{"formula": "OsSbTe", "sg": "P2_1/c, no. 14", "xc": "r²SCAN", "Os-projected mean phonon frequency [cm^-1]": 152, "Sb-projected mean phonon frequency [cm^-1]": 155, "Te-projected mean phonon frequency [cm^-1]": 166}
{"formula": "V2AuN", "sg": "R-3m, no. 166", "xc": "r²SCAN", "ρλ product along the least favorable axis [×10⁻¹⁶ Ω m²]": 31.5}
{"formula": "HfTiPdAg", "sg": "P4mm, no. 99", "xc": "r²SCAN", "electric field gradient Vzz at Hf [×10²¹ V/m²]": 9.36, "EFG asymmetry parameter η at the Hf site": 0.00, "absolute value of the nuclear quadrupole coupling constant of hafnium [MHz]": 763, "max. NQR freq. (Hf) [MHz]": 163, "electric field gradient Vzz at Ti [×10²¹ V/m²]": 1.83, "EFG asymmetry parameter η at the Ti site": 0.00}
{"formula": "KV2Br6", "sg": "C2/m", "xc": "HSE", "theoretical bandgap [eV]": 1.13}
{"formula": "LiTl2MoF6", "sg": "Fm-3m, no. 225", "xc": "r2SCAN+U", "K/G": 2.87, "longitudinal speed of sound [km s⁻¹]": 3.28, "transverse acoustic velocity [km s⁻¹]": 1.60, "average sound speed v_avg [km s⁻¹]": 1.79, "Debye characteristic temperature [K]": 219, "amorphous limit of the lattice thermal conductivity [W/mK]": 0.60}
{"formula": "Cr2B3", "sg": "Cmcm, no. 63", "case": "strained +3.6% in shear between [100] and [001]", "xc": "r²SCAN", "N(E) within ~0.2 eV of EF [states/eV per atom]": 0.582, "elastic strain energy [meV atom⁻¹]": 7.403, "tangential stress [GPa]": 8.533}
{"formula": "Ga2S5", "sg": "P21", "case": "no spin", "xc": "r2SCAN+rVV10", "formation energy from the elements [eV/atom]": -0.53}
{"formula": "BaBi4Cu3O12", "sg": "Im-3, no. 204", "xc": "r2SCAN+U", "Cu spin moment magnitude (with SOC) [μB]": 0.61}
{"formula": "monoclinic ZrO2", "sg": "P21/c", "case": "Hf on Zr's site next to N on O's site", "xc": "PBE0", "association energy ((Hf_Zr-N_O)^•••• from Hf_Zr^× + N_O^••••, positive = bound) [eV]": 0.01, "association energy ((Hf_Zr-N_O)^•• from Hf_Zr^× + N_O^••, positive = bound) [eV]": 0.04, "association energy ((Hf_Zr-N_O)′ from Hf_Zr^× + N_O′, positive = bound) [eV]": 0.00}
{"formula": "Hf3Ni2Zn", "sg": "P4/mmm", "xc": "r²SCAN", "theoretical bandgap [eV]": 0.00}
{"formula": "ZrOS(110)/RbLuO2(0001) interface", "xc": "r2SCAN+rVV10 with HSE06 band edges", "hole barrier from ZrOS into RbLuO2 [eV]": -2.36, "electron barrier from RbLuO2 into ZrOS [eV]": -4.04}
{"formula": "Fr2Ag2ZrSe4", "sg": "C222, no. 21", "case": "at T = 300 K", "xc": "r2SCAN+rVV10", "third-order anharmonic force in classically sampled thermal configurations as a percent of the harmonic force": 21, "percentage of the inverse lifetime of heat-carrying phonons due to four-phonon collisions": 17, "off-diagonal contribution to lattice thermal conductivity in percent": 9}
{"formula": "Ba2Pd6ZnAs", "sg": "C2/m, no. 12", "xc": "r²SCAN", "absorption cross section per particle volume (C_abs/V) for a small sphere immersed in water, 400 to 700 nm [μm²/μm³]": 17, "absorption cross section per particle volume (C_abs/V) for a small sphere immersed in water, 700 to 1350 nm [μm²/μm³]": 5.3}
{"formula": "Sr9Cu2Zn4O14", "sg": "C2/m, no. 12", "case": "strontium-on-zinc antisite defect, 4i position, fractional coordinates 0.4, 0, 0.46", "xc": "r2SCAN with HSE06 band edges", "zero-phonon line energy E_ZPL for capture of an electron by the defect with charge +1 [eV]": 2.87, "lattice reorganization energy λ (e⁻ capture, initial q = +1) [eV]": 0.79, "avg. phonon energy (e⁻ capture at q = +1) [meV]": 53, "lower limit on the Huang–Rhys factor for electron capture by a center of charge +1": 14.9, "classical barrier for nonradiative electron capture in the +1 charge state [eV]": 1.38, "peak emission energy Eem for electron capture at charge +1 (if radiative) [eV]": 2.08}
{"formula": "LaPd5", "sg": "P6/mmm", "xc": "r²SCAN", "pressure shift rate of the highest-frequency vibrational mode [cm-1/GPa]": 4.4, "mode Grüneisen parameter γ of the highest optical phonon": 2.32, "minimum mode Grüneisen parameter for frequencies at or above 50 cm-1": 2.0, "incompressibility [GPa]": 139}
{"formula": "Hf6N2O", "sg": "P-31m, no. 162", "xc": "TM", "N(E) within ~0.2 eV of EF [states/eV per atom]": 0.670}
{"formula": "KSnSbTe3", "sg": "P2_1/m, no. 11", "xc": "r2SCAN+rVV10", "number of electrons in occupied 3p states per K atom": 6.0, "centroid of the occupied K 3p PDOS (E_VBM = 0) [eV]": -14.78, "number of electrons in occupied 5s states per Sn atom": 1.7, "centroid of the occupied Sn 5s PDOS (E_VBM = 0) [eV]": -6.68, "number of electrons in occupied 5p states per Sn atom": 2.3, "number of electrons in occupied 5s states per Sb atom": 2.0}
{"formula": "PtSO4", "sg": "Cc", "xc": "HSE", "theoretical bandgap [eV]": 3.61}
{"formula": "GdDyCu2O4", "sg": "P-3m1, no. 164", "xc": "r²SCAN", "E(VB) − E(VB−1) in the spin channel of the valence-band maximum [eV]": 0.00}
{"formula": "Ba2CaAs2", "sg": "Ibam", "xc": "MS0", "theoretical bandgap [eV]": 0.95}
{"formula": "CoCuSn2", "sg": "P-3m1, no. 164", "xc": "rSCAN", "N(E) within ~0.2 eV of EF [states/eV per atom]": 0.586, "mean Fermi velocity ⟨vF⟩ [10⁵ m/s]": 6.059}
{"formula": "Sr2B2O5", "sg": "P2_1/c, no. 14", "xc": "r2SCANh", "average volume per atom [A^3/atom]": 13.6, "experiment": "volume 13.66 Å³/atom (295 K, diffraction)"}
{"formula": "La(HCO2)3", "sg": "R3m", "xc": "r²SCAN", "largest linear electro-optic coefficient [pm/V]": 3.94, "(n³r)_max [pm/V]": 19.6, "largest electro-optic n³r normalised to the permittivity along the field [pm/V]": 2.43}
{"formula": "NbW3CN3", "sg": "P-6m2, no. 187", "xc": "PBEsol+DMFT", "largest lasting magnetic moment of any d shell in the paramagnetic regime [μB]": 0.000, "highest instantaneous on-site magnetic moment of the d electrons [μB]": 1.578, "quasiparticle mass enhancement": 1.014}
{"formula": "GaGe3Sb", "sg": "Imma", "xc": "r2SCAN+rVV10", "shear modulus [GPa]": 41, "tensile modulus [GPa]": 100}
{"formula": "polar orthorhombic ZrO2(110) covered by PdTe(10-10)", "xc": "r2SCAN+rVV10", "minimum distance across the interface d_min [angstrom]": 2.02, "interfacial dipole [eV]": 1.03}
{"formula": "La2Co3NiP4", "sg": "P-4m2, no. 115", "xc": "r²SCAN", "lanthanum 5d density of states at the Fermi energy per eV per lanthanum atom": 0.36, "lanthanum 4f density of states at the Fermi energy per eV per lanthanum atom": 0.082, "cobalt 3d density of states at the Fermi energy per eV per cobalt atom": 0.54, "nickel 3d density of states at the Fermi energy per eV per nickel atom": 0.33, "phosphorus 3p density of states at the Fermi energy per eV per phosphorus atom": 0.21}
{"formula": "Hg2SiF5", "sg": "Cm", "xc": "r2SCAN+rVV10", "theoretical band gap including spin-orbit coupling [eV]": 0.00}
{"formula": "La2InCd", "sg": "P4/mmm, no. 123", "xc": "HSE", "lowest optical-branch frequency at the BZ center (negative for an imaginary mode) [cm^-1]": 76.64}
{"formula": "MnCoIrGa", "sg": "F-43m, no. 216", "xc": "r²SCAN", "interband ε2 at 3 eV": 19, "interband ε2 at 5 eV": 9.3}
{"formula": "SrBi2O6", "sg": "P-31m", "case": "(10-10) surface, ending in half a plane of SrO2 over Bi", "xc": "r²SCAN", "change in distance of the outermost O atoms from the slab midplane on relaxation [angstrom]": -0.01, "change in distance of the outermost Sr atoms from the slab midplane on relaxation [angstrom]": -0.25}
{"formula": "In2Ga6Se7S", "sg": "P3m1, no. 156", "xc": "PET-MAD-S 1.6+D3(BJ) (machine-learned potential)", "B0 [GPa]": 34}